Compound  Space group  System  experimental value  Functional  Remark  Result
CrMnNiGa  F-43m  -  -  r²SCAN  -  mean atoms-in-molecules (AIM) charge on Cr 0.40 e; mean atoms-in-molecules (AIM) charge on Mn 0.35 e; mean atoms-in-molecules (AIM) charge on Ni -0.56 e; mean atoms-in-molecules (AIM) charge on Ga -0.20 e
Al0.3125Ga0.6875As/GaAs0.1875P0.8125 on GaAs(001)  -  -  -  HSE06+SOC  -  conduction band discontinuity ΔEc (positive if higher in GaAs0.1875P0.8125) -0.130 eV; valence band discontinuity ΔEv (positive if higher in Al0.3125Ga0.6875As) 0.0454 eV; calculated band gap of Al0.3125Ga0.6875As 1.72 eV; calculated band gap of GaAs0.1875P0.8125 1.63 eV
CsCl-type AgSc  -  (001)-plane biaxial strain: +0.5%  unstrained AgSc (Pm-3m): volume 19.86 Å³/atom (diffraction)  PET-OMat-S (machine-learned potential)  -  volume per atom 20.3 A^3/atom
HfTa2Fe3Sb3  Imm2  wavelength: 827, thickness: 10  -  r²SCAN  -  smallest eigenvalue of the plasma frequency tensor 1.88 eV; principal plasma energy ratio ħω_p,mid/ħω_p,max 0.92; power reflection coefficient at 827 nm 42 %; negative of the ratio of the real to the imaginary part of the permittivity at 827 nm 0.00; color coordinate L* 76; CIELAB a* -2
Cu2SiTe2Se  Cmc2_1  -  -  r²SCAN+SOC  The undoped crystal's own electrons and holes change the coefficient by 10 μV/K or more up to 10¹⁹ per cm³ at 600 K and up to 10²⁰ at 900 K, and the second set's often at heavier doping and lower temperature too. Those values, of which some even have their sign reversed, hang on the gap, and on giving electrons and holes the same relaxation time. r2SCAN usually makes a gap too narrow. HSE06 gives these bands a gap of 0.94 eV  σaa/τ at zero doping and T = 300 K 0.00028 ×10¹⁸ per Ω m s; σaa/τ at zero doping and T = 600 K 0.079 ×10¹⁸ per Ω m s; σaa/τ at zero doping and T = 900 K 0.60 ×10¹⁸ per Ω m s; intrinsic electrical conductivity in the b direction divided by the relaxation time at 300 K 0.00029 ×10¹⁸ per Ω m s; intrinsic electrical conductivity in the b direction divided by the relaxation time at 600 K 0.090 ×10¹⁸ per Ω m s; intrinsic electrical conductivity in the b direction divided by the relaxation time at 900 K 0.75 ×10¹⁸ per Ω m s
CoNi3  I4/mmm  -  -  r²SCAN  -  principal EFG component Vzz at the Co site -0.96 ×10²¹ V/m²; asymmetry parameter of the electric field gradient at Co 0.00; magnitude of the Co quadrupole coupling constant 9.70 MHz; highest Co NQR frequency 2.08 MHz
La2Pt2Cu  Immm  -  -  r²SCAN  -  E_f -0.92 eV atom⁻¹
Y12Cu6Al  Im-3  -  -  r²SCAN  -  interband ε2 at 3 eV 8.0; interband ε2 at 5 eV 5.7
InAl2S3  C2/m  -  -  DD-r²SCANH  -  calculated electronic band gap 2.80 eV
Na3Co2SbO6  C2/m  -  -  HSE  -  calculated smallest valence-to-conduction band separation at the same k-point 3.19 eV; calculated band gap with SOC 2.99 eV
AgCd  Pm-3m  -  volume 18.46 Å³/atom (diffraction)  r²SCAN  -  volume per atom 18.7 A^3/atom
ordered Mg0.5Hg0.5Te  Pmc2_1  -  -  r²SCAN+rVV10  -  E_f -0.58 eV atom⁻¹
Rb2Pa2O5F2  I4/mmm  -  -  r²SCAN  -  Pa–O nearest-neighbor distance 2.12 Å; Pa–F nearest-neighbor distance 2.38 Å; Rb–F nearest-neighbor distance 2.84 Å
Y2ZrN3  P-3m1  -  -  r²SCAN  -  phonon energy ħω below which 50% of the resistivity ρ(77 K) arises 22 meV
CaCr2F10  C2  -  -  r²SCAN+U  -  net magnetization 0.00 μ_B/atom
Ti0.062Cd0.938S  P6_3mc  randomly substituted solid solution  -  r²SCAN+rVV10  -  E_f -0.80 eV atom⁻¹